Computed values

crystal, symmetry, functional, remark, result, experiment
B2O5Th, C2/c, HSE06, -, calculated direct gap Eg^dir 7.02 eV, -
M-gadolinium niobate, -, HSE06, -, calculated direct gap Eg^dir 5.37 eV; calculated band gap with SOC 5.24 eV, "band gap 4.93 eV (monoclinic fergusonite, powder, UV-vis diffuse reflectance)"
Cd2FeO6Sb, R3, r2SCAN+U, -, calculated direct gap Eg^dir 1.86 eV; calculated band gap with SOC 1.86 eV, -
K3Nd3PaS8, R-3m, HSE06, 4f levels left out, calculated direct gap Eg^dir 1.66 eV, -
HgLiPS4, I-4, HSE06, -, calculated direct gap Eg^dir 3.56 eV, -
Br2Cl2KNbO, C2, HSE06, -, "calculated direct gap Eg^dir 2.97 eV; calculated band gap with SOC 2.83 eV; calculated direct gap Eg,dir with spin-orbit coupling included 2.83 eV", -
Ti3O5(OH)2, C2/m, B3LYP, -, calculated direct gap Eg^dir 5.13 eV, "Ti3O5(OH)2 (layered trititanate, C2/m): band gap 3.65 eV (nanostructure, UV-vis diffuse reflectance)"
K4Na2Si6O15, C2/c, HSE06, -, calculated direct gap Eg^dir 6.00 eV; calculated band gap with SOC 5.99 eV, -
Na3Pb2PaSe6 (sodium lead protactinium selenide), C2/m, HSE06, -, "calculated direct gap Eg^dir 2.27 eV; calculated band gap with SOC 2.08 eV; calculated direct gap Eg,dir with spin-orbit coupling included 2.12 eV", -
TlTaS3 (thallium tantalum sulfide), Pnma, PBE, -, calculated direct gap Eg^dir 0.65 eV, "band gap 0.78 eV (chain structure of edge-sharing double octahedra, powder, optical measurement)"
Be2Al6O11 (beryllium aluminum oxide), P21, HSE06, -, calculated direct gap Eg^dir 7.09 eV, -
Ce2Cl3I3, P-6, r2SCAN+U, -, calculated direct gap Eg^dir 1.88 eV; calculated band gap with SOC 1.72 eV, -